First-principles data

crystal & space group & system & method & remark & result & measured \\
\hline
Mg4Pt2GaSi & P-6m2 & - & DFT (r2SCAN) & - & shortest Pt–Ga bond length 2.49 angstrom; shortest Pt–Si bond length 2.49 angstrom; minimum Mg–Mg interatomic distance 2.79 angstrom; shortest Mg–Pt bond length 2.84 angstrom & - \\
MgTe$_9$ & C2 & - & r2SCAN+rVV10 & - & atomic volume 33.4 Å3/atom & - \\
wurtzite boron arsenide & - & - & r2SCAN + spin-orbit coupling & - & S (undoped, 900 K) -181 μV/K & - \\
YPt$_3$P & P4mm & - & optB86b-vdW & - & formation energy from the elements -1.01 eV per atom & - \\
NiFeV4O12 & C2 & - & r2SCAN+U shifted to the HSE06 gap & - & calculated offset of the absorption onset above the band gap 0.05 eV; optical absorption edge at 10 μm⁻¹ (direct transitions only) 3.40 eV; absorption coefficient at 589 nm from direct transitions 2.4 per μm; limiting efficiency of a 0.5-micrometre-thick solar cell based on the direct absorption spectrum 21.5 % & - \\
AgAl$_8$ & P$\bar{3}$m1 & - & DFT (r2SCAN) & - & ρ 3.72 g/cc; formation energy ΔE$_{cp}$ relative to the most competing phases 5 meV atom⁻¹; E$_{coh}$ 3.52 eV per atom; DOS at the Fermi level 0.31 per eV per atom & - \\
polar orthorhombic hafnium oxide & Pca2$_1$ & Cr substitutional on Hf & r2SCAN with HSE06 band edges & - & zero-phonon line for electron capture in charge state 0 4.14 eV; reorganization energy for electron capture by the q = 0 defect 1.19 eV; avg. phonon energy (e⁻ capture at q = 0) 70 meV; lower limit of the Huang-Rhys parameter for electron capture at q = 0 16.9; classical CC-diagram barrier to nonradiative electron trapping by a defect of charge 0 1.83 eV; peak emission energy E$_{em}$ for electron capture at charge 0 (if radiative) 2.95 eV & - \\
Cu$_2$CdGeSe$_2$S$_2$ & Fmm2 & Cd vacancy, in the growth that favours it most & r2SCAN with HSE06 band edges & - & defect formation enthalpy with the Fermi energy at midgap 1.05 eV & - \\
LuCdF$_5$ & C2/c & - & PBE0, of the electrons alone, at long wavelengths & - & n$_{max}$ − n$_{min}$ 0.028; real part of the refractive index 1.445 & - \\
Li$_5$Pt$_2$H$_9$ & I4/mcm & n-type conduction & HSE06 + spin-orbit coupling & - & peak τ-scaled power factor σS²/τ at 300 K 2.9 ×10¹⁰ W/(m K² s); peak τ-scaled power factor σS²/τ at 600 K 8.1 ×10¹⁰ W/(m K² s); peak τ-scaled power factor σS²/τ at 900 K 15 ×10¹⁰ W/(m K² s) & - \\
Hf4ZrZn & P4/mmm & - & DFT (r2SCAN) & - & Zn NQCC (absolute value) 5.10 MHz; highest nuclear quadrupole resonance frequency of zinc 1.53 MHz & - \\
AuPS$_2$ & Cm & +1.6% uniaxial strain along [001] & PBEsol+D3(BJ) & - & atomic volume 20.0 Å3/atom & - \\
RuAl$_8$ & I4/mmm & (101) face, 14.2 Å film & HSE12s & - & work function 4.25 eV & - \\
C$_8$H$_7$EuO$_9$S & P$\bar{1}$ & - & r2SCAN+rVV10 & - & single-crystal elastic constant C11 36.5 GPa; single-crystal elastic constant C12 18.3 GPa; single-crystal elastic constant C13 33.1 GPa; single-crystal elastic constant C22 46.9 GPa; single-crystal elastic constant C23 24.3 GPa; single-crystal elastic constant C33 127 GPa & - \\
PtCuZnAl & F-43m & - & DFT (r2SCAN) & - & shortest Cu–Zn bond length 2.60 angstrom; shortest Pt–Al bond length 2.60 angstrom; shortest Pt–Zn bond length 2.60 angstrom & - \\
Li$_2$Pb$_3$Cl$_8$ & C2/m & - & r2SCAN + spin-orbit coupling & - & spin splitting of the valence band 0.00 meV; k-linear spin-splitting coefficient of the valence band 0.00 eV Å; conduction-band spin splitting 0.00 meV; spin-splitting coefficient α$_{CB}$ 0.00 eV Å & - \\
SrLuCuS$_3$ & Cmcm & S vacancy, site 8f at 0 0.37 0.56 & hybrid DFT (HSE06) & further charges may be stable & (2+/+) level relative to the valence band maximum 1.09 eV; (2+/+) level's depth below the conduction band minimum 1.18 eV; (+/0) level relative to the valence band maximum 1.40 eV; (+/0) level's depth below the conduction band minimum 0.87 eV & - \\
NdNi2In & Pmma & - & DFT (r2SCAN) & - & bulk modulus B$_0$ 91 GPa & - \\
Rb2Li2SnO4 & C2/m & - & DFT (r2SCAN) & - & lowest ω$_{opt}$(Γ) (< 0 if imaginary) 63.13 cm-1; mean clamped-ion dielectric constant 3.310; orientationally averaged refractive index in the long-wavelength limit 1.819 & - \\
B$_2$Ni$_3$Zn & No. 12 & - & DFT (r2SCAN) & - & atomic volume 9.2 Å3/atom & volume = 9.49 Å³/atom (293 K, diffraction) \\
Al$_3$BP$_3$Sb & P3m1 & - & hybrid DFT (HSE06) & without LO-TO splitting & highest optical phonon frequency at Γ 590 cm-1 & - \\
CuMg2IrO6 & P21/c & - & r2SCAN+U & - & EFG tensor eigenvalue V$_{zz}$ for Cu -10.8 ×10²¹ V/m²; asymmetry parameter η of the Cu EFG tensor 0.09; Cu NQCC (absolute value) 57.3 MHz; highest nuclear quadrupole resonance frequency of copper 28.7 MHz; EFG tensor eigenvalue V$_{zz}$ for Mg 1.51 ×10²¹ V/m²; asymmetry parameter η of the Mg EFG tensor 0.47 & - \\
CuMn$_2$S$_4$ & Fd$\bar{3}$m & - & hybrid DFT (HSE06) & - & calculated band gap in one spin channel 1.63 eV & - \\
NpB$_{12}$H$_{12}$ & P1 & - & DFT (r2SCAN) & - & electron DOS effective mass 11 mₑ; N$_C$ (300 K) 9.2e+20 per cm³; separation between the lowest conduction band and the next one of the same spin 0.00 eV; separation between E$_c$↑ and E$_c$↓ 0.17 eV; hole DOS effective mass 12 mₑ; VB effective density of states at 300 K 1e+21 per cm³ & - \\